Calculated properties

GGA-PBEsol predicts that Fe7MnB4 in Cmm2 (under biaxial strain of -1.2% in the (001) plane) has a calculated band gap of 0.00 eV.
Experimentally, Mg (P63/mmc) has a band gap of 0 eV (a metal, no gap). LAK predicts that hcp Mg in P63/mmc has a calculated band gap of 0.00 eV.
Measurements on unstrained InP (zinc blende, F-43m) find a band gap of 1.34 eV (300 K). PBE0@PBE gives zinc blende InP (-0.75% [001] uniaxial strain) a calculated band gap of 1.96 eV.
HSE predicts that BaNaSb in P4/nmm has a calculated band gap of 1.00 eV.
GGA-PBE gives TaHfInO6 in P42nm a calculated band gap of 2.76 eV.
GGA-PBE gives InCu4Ge in P-6m2 a calculated band gap of 0.00 eV.
In the lab, GaP (F-43m) shows a band gap of 2.25 eV (zincblende, 300 K). revTPSS predicts that zinc blende GaP in F-43m has a calculated band gap of 1.56 eV.
AM05 predicts that Mo2CGe in P63/mmc has a calculated band gap of 0.00 eV.
TASK predicts that NiTiSi in F-43m (+2.4% [001] uniaxial strain) has a calculated band gap of 0.93 eV.
HSE predicts that ZnIBr in P2221 has a calculated band gap of 3.79 eV.
r2SCAN+rVV10 predicts that Ba3TeO4Br2 in Amm2 has a calculated band gap of 3.67 eV.
rev-vdW-DF2 predicts that Sn3GeO4 in C2/m has a calculated band gap of 0.31 eV.
HSE gives Ca3PCl3 in Pm-3m a calculated band gap of 2.78 eV.
r²SCAN gives PtMgLiAs in F-43m (nonmagnetic calculation) a calculated band gap of 0.00 eV.
Measurements on In3Y (L1_2, Pm-3m) at ambient pressure find a band gap of 0 eV (a metal, no gap). LDA predicts that L12 In3Y (external pressure of 4 GPa) has a calculated band gap of 0.00 eV.
HSE predicts that AlGaCaO4 in Imma has a calculated band gap of 4.98 eV.